Experiment gives AuGa2 (Fm-3m) a band gap of 0 eV (CaF2 type, a metal, no gap).
Q: What does WC give for fluorite-type AuGa2?
A: The calculated band gap is 0.0 eV.

Q: What does MACE-MPA-0 (machine-learned potential) give for silver subfluoride (Ag2F) (P-3m1) (uniaxial strain ∥ [1-100]: -1%)?
A: The wavenumber of the lowest-lying optical phonon at the Brillouin zone centre (negative if imaginary) is 77.98 cm-1.

Q: What does HSE06@PBE give for ClFLi2 (P4/mmm)?
A: The calculated band gap is 7.9 eV.

Q: What does r2SCAN+rVV10 give for Bi2S2Se (Pnma)?
A: The atomic volume is 27 A^3/atom.

Q: What does rigid-ion Morse (force field) give for Sr2TiSnO6 (P4mm) (+1.5% biaxial strain in the (001) plane) (remark: doubtful)?
A: The total energy per atom referenced to zero strain is 5.103 meV atom⁻¹ and the mean biaxial stress (tension positive) is 4.145 GPa.

Q: What does anisotropic Eliashberg theory in PBEsol give for intermetallic Ta2Nb (I4/mmm)?
A: The superconducting transition temperature from anisotropic Eliashberg theory is 9.0 K.

Task: estimate the r2SCAN result for intermetallic Mg3Ag12Cd3Al2 (R32).
Answer: ρ_calc 8.10 g/cc, energy relative to competing phases 35 meV atom⁻¹, crystal binding energy relative to isolated atoms 2.58 eV per atom and Fermi-level density of states 0.20 per eV per atom

Task: estimate the r2SCAN result for sodium iridium carbide (Na2IrC2) (P-3m1).
Answer: ρ_calc 4.59 g/cc, energy relative to competing phases 206 meV atom⁻¹, crystal binding energy relative to isolated atoms 4.70 eV per atom and Fermi-level density of states 0.20 per eV per atom

Q: What does PBE give for Li3FeN2 (Ibam)?
A: The total magnetic moment per atom is 0.0 μB/atom.

Task: estimate the r2SCAN result for intermetallic Gd4Rh7Pb6 (Im-3m).
Answer: ρ_calc 12.15 g/cc, energy relative to competing phases -8 meV atom⁻¹, crystal binding energy relative to isolated atoms 4.74 eV per atom and Fermi-level density of states 0.50 per eV per atom

Task: estimate the r2SCAN result for titanium vanadium aluminum nitride (TiVAlN) (P-3m1).
Answer: bulk modulus 179 GPa

Task: estimate the r2SCAN+rVV10 result for barium strontium oxide (BaSr4O5) (I4/mmm).
Answer: total magnetic moment per atom 0.0 μB/atom

Q: What does r2SCAN+rVV10, averaged at 300 K give for cesium cadmium oxide (Cs2CdO2) (I4/mmm)?
A: The ⟨m_h*⟩ is 1.99 m_e.

Task: estimate the r2SCAN result for GdRu2B2 (Fddd).
Answer: total magnetic moment per atom 1.4 μB/atom

Task: estimate the LDA result for a neutral missing K atom (VK) in potassium palladium oxide (KPd2O3) (R-3m) (24-atom host supercell) (remark: doubtful).
Answer: total magnetization of the cell 0.479 Bohr magnetons and maximum site-projected spin moment 0.070 Bohr magnetons

Q: What does r2SCAN give for indium gallium arsenide (In5GaAs6) (Amm2)?
A: The density of states within about 0.4 eV of the Fermi energy is 0.283 states/eV per atom.

Q: What does r2SCAN give for radium scandium niobium oxide (Ra2ScNbO6) (Amm2)?
A: The ρ_calc is 7.70 g/cc and the crystal binding energy relative to isolated atoms is 6.32 eV per atom.

Q: What does r2SCAN give for Li10Ca2O7 (P-3m1)?
A: The atomic volume is 9 A^3/atom.

Task: estimate the PBEsol result for Mg2SSe (R-3m) (ε_biax = -2.4% in the (11-20) plane).
Answer: calculated minimum vertical band gap 2.753 eV

Experimentally, ScNbO4 (monoclinic wolframite-type, P2/c) at ambient pressure has a band gap of 4.8 eV (powder, UV-vis diffuse reflectance).
Q: What does GLLB-SC give for scandium niobium oxide (ScNbO4) (P-4m2) (under 2 GPa)?
A: The calculated band gap is 4.0 eV.

Task: estimate the MACE-MPA-0+D3(BJ) (machine-learned potential) result for a 2D form of BiSbSeTe2 (P2_1/m) (thickness of 2 layers).
Answer: energy of cleavage 0.5 J/m^2

Q: What does a learned potential, harmonic, on a structure that the potential relaxed and DFT didn't give for strontium platinum gallium germanide (Sr2PtGaGe2) (P-6m2)?
A: The minimum optical mode frequency at Γ from a machine-learning force field (MLFF, imaginary modes negative) is -78 cm-1, the ω_max(Γ) (MLIP, no LO-TO splitting) is 266 cm-1, the minimum phonon frequency over cell-doubling q-points with a machine-learned interatomic potential (negative values denote imaginary frequencies) is -71 cm-1, the wavenumber of the largest imaginary mode from a machine-learned force field (written as negative, 0 if absent) is -78 cm-1 and the upper limit of the phonon spectrum predicted by an ML potential is 266 cm-1.

Task: estimate the HSE (33% exact exchange) defect energies in mass action result for SnSe grown at 420 °C (anion share 1) with Na at a doping level of 10^18.8 cm⁻³.
Answer: log₁₀ of the valence-band hole concentration in cm⁻³ 18.92, log₁₀ of the concentration of compensating charges in cm⁻³ 13.73 and dopant supersaturation -0.130 eV

Q: What does r2SCAN give for cubic K3Sb (Fm-3m) (remark: doubtful)?
A: The hole effective mass (harmonic mean over directions) is 0.607 m_e.

Task: estimate the PBEsol result for AlAs2Ga2P (Pm) (ε_biax = -1% in the (001) plane).
Answer: hole effective mass (harmonic mean over directions) 0.167 m_e, total energy per atom referenced to zero strain 2.301 meV atom⁻¹ and mean biaxial stress (tension positive) -1.693 GPa

Q: What does PBEsol, Reuss's bound at 300 K give for TaZn2 (Fd-3m)?
A: The Reuss-averaged bulk modulus at 300 K (PBEsol) is 164.1 GPa.

Experiment gives unstrained AlSb (F-43m) a band gap of 1.65 eV (indirect).
Q: What does HSEsol give for aluminum antimonide (AlSb) (sheared by +3.6% between the [001] and [110] axes)?
A: The calculated band gap is 1.5 eV.

Task: estimate the r2SCAN+U result for potassium nickel fluoride (K2Ni3F9) (Cmmm).
Answer: ρ_calc 3.89 g/cc, energy relative to competing phases 48 meV atom⁻¹ and Fermi-level density of states 0.14 per eV per atom

Q: What does r2SCAN+U give for Cl2FFe (C2/c)?
A: The ρ_calc is 3.05 g/cc and the energy relative to competing phases is 84 meV atom⁻¹.

Experiment gives SnBr2 (Pnma) a band gap of 3.4 eV.
Q: What does r2SCAN+rVV10 give for tin bromide (SnBr2) (P2_1/m)?
A: The calculated band gap is 2.3 eV.

Task: estimate the PBEsol result for TiZrN2 (P-6m2).
Answer: density of states within about 0.2 eV of the Fermi energy 0.272 states/eV per atom, direction-averaged Drude plasma frequency 4.436 eV, ab-plane unscreened plasma frequency 3.469 eV, c-axis unscreened plasma energy 5.912 eV, direction-averaged ρλ 14.24 10⁻¹⁶ Ω m² and ab-plane ρ × λ 23.01 10⁻¹⁶ Ω m²

Q: What does LDA give for NaCl-type CHf (sheared by +4.5% between the [001] and [110] axes)?
A: The density of states within about 0.2 eV of the Fermi energy is 0.145 states/eV per atom, the direction-averaged Drude plasma frequency is 3.561 eV, the direction-averaged ρλ is 27.22 10⁻¹⁶ Ω m², the total energy per atom referenced to zero strain is 13.51 meV atom⁻¹ and the shear stress is 7.987 GPa.